Computed values

Q: What does HSE06 give for V6Sr8O19 [No. 5]?
A: The optical dielectric constant is 4.90, the index of refraction (n) is 2.21, the linear birefringence is 0.063, the reflectance R (hν < Eg) is 0.143 and the αe is 57.0 Å³ per formula unit.

Task: estimate the HSE06 result for orthorhombic TiYO3.
Answer: optical dielectric constant 4.81, index of refraction (n) 2.19, linear birefringence 0.072, reflectance R (hν < Eg) 0.140 and αe 7.76 Å³ per formula unit
As measured, it has an electronic permittivity of 4.1 (along a, 25 K, far-infrared ellipsometry).

Q: What does r2SCAN give for coesite (SiO2)?
A: The optical dielectric constant is 2.54, the ionic dielectric constant is 2.52, the index of refraction (n) is 1.59, the linear birefringence is 0.004, the reflectance R (hν < Eg) is 0.052 and the αe is 2.78 Å³ per formula unit.
Measurements on it find a refractive index of 1.52 (moganite, at 589 nm, mean index) and a size of the birefringence of 0.01 (coesite, single crystal, at 589 nm). Measurements on SiO2 (α-quartz, P3121) find an electronic permittivity of 2.4.

Task: estimate the HSE06 result for Ni2MgF6 [No. 162].
Answer: optical dielectric constant 2.26, index of refraction (n) 1.50, linear birefringence 0.047, reflectance R (hν < Eg) 0.041 and αe 6.91 Å³ per formula unit

Q: What does HSE06 give for Ba4NaB3N6 [No. 229]?
A: The optical dielectric constant is 3.89, the index of refraction (n) is 1.97, the linear birefringence is 0.000, the reflectance R (hν < Eg) is 0.107 and the αe is 29.0 Å³ per formula unit.

Q: What does HSE06 give for VSiO3 [No. 15]?
A: The optical dielectric constant is 3.39, the index of refraction (n) is 1.84, the linear birefringence is 0.093, the reflectance R (hν < Eg) is 0.088 and the αe is 5.57 Å³ per formula unit.

Q: What does r2SCAN and PBEsol+U give for Cr5TlS8 [No. 12]?
A: The optical dielectric constant is 11.6, the index of refraction (n) is 3.40, the linear birefringence is 0.268, the reflectance R (hν < Eg) is 0.298, the αe is 48.3 Å³ per formula unit and the highest polar LO phonon frequency is 387 cm⁻¹.

Task: estimate the HSE06 result for MoLa3O6 [No. 148].
Answer: optical dielectric constant 4.16, index of refraction (n) 2.04, linear birefringence 0.040, reflectance R (hν < Eg) 0.117 and αe 20.2 Å³ per formula unit

Task: estimate the HSE06 result for MoNaKO2F4 [No. 129].
Answer: optical dielectric constant 2.23, index of refraction (n) 1.49, linear birefringence 0.150, reflectance R (hν < Eg) 0.039 and αe 10.2 Å³ per formula unit

Q: What does r2SCAN and r2SCAN+rVV10 give for LiOH [P4/nmm]?
A: The optical dielectric constant is 2.23, the ionic dielectric constant is 3.95, the index of refraction (n) is 1.49, the linear birefringence is 0.029, the reflectance R (hν < Eg) is 0.039 and the αe is 1.77 Å³ per formula unit.
Measurements on LiOH (P4/nmm) find a refractive index of 1.464.

Q: What does HSE06 give for Ba5Si2N6 [P212121]?
A: The optical dielectric constant is 5.45, the index of refraction (n) is 2.34, the linear birefringence is 0.100, the reflectance R (hν < Eg) is 0.160 and the αe is 35.0 Å³ per formula unit.

Task: estimate the HSE06 result for Sr3NaSbO6 [No. 167].
Answer: optical dielectric constant 3.26, index of refraction (n) 1.81, linear birefringence 0.031, reflectance R (hν < Eg) 0.083 and αe 16.4 Å³ per formula unit

Task: estimate the HSE06 result for LaCa3As3 [No. 198].
Answer: optical dielectric constant 9.74, index of refraction (n) 3.12, linear birefringence 0.000, reflectance R (hν < Eg) 0.265 and αe 32.4 Å³ per formula unit

Q: What does r2SCAN and r2SCAN+rVV10 give for HgAsP [No. 156]?
A: The optical dielectric constant is 13.6, the ionic dielectric constant is 0.18, the index of refraction (n) is 3.69, the linear birefringence is 0.628, the reflectance R (hν < Eg) is 0.329 and the αe is 14.4 Å³ per formula unit.

Task: estimate the HSE06 result for SrCuScSe2S [Cmcm].
Answer: optical dielectric constant 6.87, index of refraction (n) 2.62, linear birefringence 0.180, reflectance R (hν < Eg) 0.200 and αe 20.5 Å³ per formula unit

Task: estimate the HSE06 result for ZrS3 [No. 11].
Answer: optical dielectric constant 6.53, index of refraction (n) 2.56, linear birefringence 0.501, reflectance R (hν < Eg) 0.191 and αe 13.0 Å³ per formula unit

Task: estimate the HSE06 result for Cu6TaNbSe8 [F-43m].
Answer: optical dielectric constant 6.09, index of refraction (n) 2.47, linear birefringence 0.000, reflectance R (hν < Eg) 0.179 and αe 54.6 Å³ per formula unit

Task: estimate the r2SCAN+U and HSE06 result for FeBi2CaO6 [No. 146].
Answer: optical dielectric constant 6.52, ionic dielectric constant 25.8, index of refraction (n) 2.55, linear birefringence 0.185, reflectance R (hν < Eg) 0.191 and αe 21.6 Å³ per formula unit

Task: estimate the HSE06 result for Ca2AlTaO6 [P21/c].
Answer: optical dielectric constant 3.80

Q: What does HSE06 give for Nb2BaO6 [No. 162]?
A: The optical dielectric constant is 3.81, the index of refraction (n) is 1.95, the linear birefringence is 0.286, the reflectance R (hν < Eg) is 0.104 and the αe is 16.2 Å³ per formula unit.

Q: What does HSE06 give for perovskite CaRbH3?
A: The optical dielectric constant is 2.95, the index of refraction (n) is 1.72, the linear birefringence is 0.000, the reflectance R (hν < Eg) is 0.070 and the αe is 8.64 Å³ per formula unit.

Q: What does r2SCAN give for SrBi2SnO6 [R3]?
A: The optical dielectric constant is 5.08, the ionic dielectric constant is 32.2, the index of refraction (n) is 2.25, the linear birefringence is 0.071, the reflectance R (hν < Eg) is 0.148 and the αe is 21.5 Å³ per formula unit.

Q: What does r2SCAN give for KSb4F13 [No. 82]?
A: The optical dielectric constant is 2.58, the ionic dielectric constant is 12.8, the index of refraction (n) is 1.61, the linear birefringence is 0.006, the reflectance R (hν < Eg) is 0.054 and the αe is 24.0 Å³ per formula unit.

Task: estimate the r2SCANh result for LiNbO3-type TiZnO3.
Answer: optical dielectric constant 5.13, wavenumber of the lowest optical phonon at the Γ point 130 cm⁻¹ and highest zone-centre vibrational frequency including the LO shift 810 cm⁻¹